## K₂MgH₄ in I4/mmm, no. 139
r2SCAN meta-GGA results
bulk modulus: 24 GPa

## FrAmCl₆ in R3̄m, no. 166
r²SCAN+rVV10 results
distance to the next valence band of its spin: 0.02 eV

## BaVF₅ in P2₁2₁2₁, no. 19
r²SCAN+U and HSE06 results
electronic permittivity: 2.40
ionic permittivity: 6.73
refractive index: 1.55
birefringence: 0.030
reflectance below the gap: 0.046
electronic polarisability: 7.62 Å³ per formula unit

## PtSTe/WSe₂ van der Waals heterostructure
r²SCAN+rVV10 with HSE06 band edges results
remark: this method failed a lab check: barrier for holes
hole barrier from the lower sheet into the upper: -0.250 eV

## GdLa₂O₃, slab cut parallel to the (101̄0) plane, ca. 9 Å thick, in the ordered crystal's own setting
HSE06 hybrid DFT results
magnetic moment: 1.21 μB per atom

## Sr₃CaPa₂N₆ in C2/m, no. 12
r2SCAN meta-GGA results
field gradient Vzz (Ca): 2.47 ×10²¹ V/m²
field gradient's asymmetry (Ca): 0.91
quadrupole coupling size (Ca): 2.43 MHz
highest NQR line (Ca): 0.475 MHz
field gradient Vzz (Pa): 38.1 ×10²¹ V/m²
field gradient's asymmetry (Pa): 0.16

## amorphous Zr0.6La0.4O1.8 on Ga2AsSb
dielectric-dependent PBE0 results
remark: a learned potential made the glass; this method failed its lab check
computed insulator gap: 5.532 eV

## Cu2InMnSe4 in I-42m, Ti substituting for Mn, 1 in 4
r²SCAN+rVV10 results
remark: doubtful: it includes the strain energy of another functional's geometry
substitution energy: -1.03 eV

## CaY₄Rh₅ in P4/mmm, no. 123
r2SCAN meta-GGA results
resistivity times mean free path along worst axis: 17.8 ×10⁻¹⁶ Ω m²

## Ti₃Ta₃Pt₂ in R32, no. 155
r2SCAN meta-GGA results
resistivity times mean free path along worst axis: 16.9 ×10⁻¹⁶ Ω m²

## Ca₂Fe₂O₅ in Pnma, no. 62
AM05 results
bulk modulus: 125 GPa

## ordered Sc₀.₁₂₅Ga₀.₈₇₅N in Cm, no. 8, Sc vacancy (VSc), in the growth environment that most promotes this defect
r²SCAN with HSE06 band edges results
formation energy with Fermi level in mid gap: 5.94 eV

## RbGaSbH in P3m1, no. 156
GGA-PBEsol results
hole mass (harmonic mean over directions): 0.106 m_e
shear modulus (Hill average): 17.49 GPa
Young's modulus (Hill average): 43.29 GPa
elastic constant C11: 72.76 GPa
elastic constant C12: 21.02 GPa

## Mn₂AlB₂ MAB phase in Cmmm, no. 65, (001) biaxial strain, ε = +3%
HSE06 hybrid DFT results
remark: doubtful: it relaxed to a cell whose proportions differ from the given one's by over 8%
density of states within about 0.2 eV of the Fermi level: 0.236 states/eV per atom
spin polarisation near the Fermi level: -2.06 %
largest spin moment on one atom: 3.370 μB
energy relative to the unstrained cell: -247.6 meV/atom
mean in-plane stress, positive in tension: 2.284 GPa
experiment: unstrained Mn2AlB2 (Cmmm): ordered moment 0.71 μB (for Mn, at 1.6 K, by neutron diffraction)

## SrMgGe in Pnma, no. 62, hole transport
HSE06 + SOC results
highest power factor over relaxation time (with a coefficient of at least 100 microvolt per K, 300 K): 4.3 ×10¹⁰ W/(m K² s)
highest power factor over relaxation time (with a coefficient of at least 100 microvolt per K, 600 K): 18 ×10¹⁰ W/(m K² s)

## MgHg₂ZnSe₄ in I4̄, no. 82, temperature: 300
Boltzmann equation in r²SCAN results
mean lattice thermal conductivity at 300 K by the Boltzmann equation in r2SCAN: 0.79 W/(m K)
lattice thermal conductivity in its worst direction at 300 K by the Boltzmann equation in r2SCAN: 0.78 W/(m K)
ratio of the best direction's lattice thermal conductivity to the worst's at 300 K by the Boltzmann equation in r2SCAN: 1.03
mean width of the phonons, as a share of their frequency, at 300 K by the Boltzmann equation in r2SCAN: 5.16 %
share of the lattice thermal conductivity that is tunnelling between modes at 300 K by the Boltzmann equation in r2SCAN: 13.12 %

## YNiRu₂C in P4/mmm, no. 123
r2SCAN meta-GGA results
absorption of a small sphere in water (400 to 700 nm): 11 μm²/μm³
absorption of a small sphere in water (700 to 1350 nm): 4.2 μm²/μm³

## Ba₃Ce₂O₆ in C2/m, no. 12
r²SCAN+U results
nearest neighbours (Ce–O): 2.23 Å
nearest neighbours (Ba–O): 2.49 Å

## anatase TiO₂ in I4₁/amd, no. 141, substitutional Si on the Ti site (SiTi)
r²SCAN with HSE06 band edges results
unpaired electrons (charge +3): 1
unpaired electrons (charge +2): 0.00
unpaired electrons (charge 0): 0.00

## TiMoSi4 in F222
GGA-PBEsol results
formation energy: -0.62 eV per atom

## L12 TaCo3 in Pm-3m
DFT-LDA results
density of states within about 0.4 eV of the Fermi level: 1.121 states/eV per atom

## Tl₂LaNpS₄ in P2/m, no. 10
r²SCAN+rVV10 results
hole mass (along b): 0.71 m_e
hole mass (along [101]): 1.3 m_e

## MnAl2Te4 in I-42m, (101) surface, ending in Te over Al
r²SCAN+rVV10 results
moment within spheres of topmost atoms (Mn): 4.34 μB

## Ti₅Ir₆Cu in Immm, no. 71
r2SCAN meta-GGA results
states at the Fermi level: 0.57 per eV per atom

## Rb₂CaH₄ in I4/mmm, no. 139
r2SCAN meta-GGA results
gap slope with pressure: 3.5 meV/GPa
computed gap slope with log volume: -0.07 eV
computed least direct gap slope with log volume: 0.08 eV
hydrostatic bulk modulus: 18.9 GPa

## Au₆Ge₂Sb in C2/m, no. 12
r2SCAN meta-GGA results
quadrupole coupling size (Sb): 116 MHz
highest NQR line (Sb): 34.6 MHz

## CrPS₄ in P1̄, no. 2
r²SCAN+rVV10 results
highest phonon frequency: 657 cm-1
highest longitudinal phonon frequency at gamma: 652 cm-1
mean phonon frequency: 278 cm-1
Debye temperature of the mean phonon frequency: 532 K
widest phonon gap: 83 cm-1
zero point energy: 51.6 meV/atom

## RbHg₂RuBr₈ in P1̄, no. 2
r²SCAN+rVV10 results
field gradient Vzz (Rb): 2.61 ×10²¹ V/m²
field gradient's asymmetry (Rb): 0.07
quadrupole coupling size (Rb): 8.41 MHz
highest NQR line (Rb): 4.21 MHz
field gradient Vzz (Ru): -17.4 ×10²¹ V/m²
field gradient's asymmetry (Ru): 0.24

## Mg2SnGeP4 in I-4, self-trapped hole
r2SCAN meta-GGA results
remark: no self-trapped carrier was found
trapping energy: 0.00 eV

## ZrRhCuGa in F4̄3m, no. 216
r2SCAN meta-GGA results
wavelength (dip in reflectance): 620 nm
reflectance (dip in reflectance): 36 %

## CeFeGe2 in Cmcm
DFT-LDA results
remark: doubtful: the average over energy may be far from the value at the Fermi level itself, and can even change the other way
density of states within about 0.2 eV of the Fermi level: 1.273 states/eV per atom

## K₂TcCl₆ in Fm3̄m, no. 225
r²SCAN+rVV10 results
magnetic moment: 0.00 μB per atom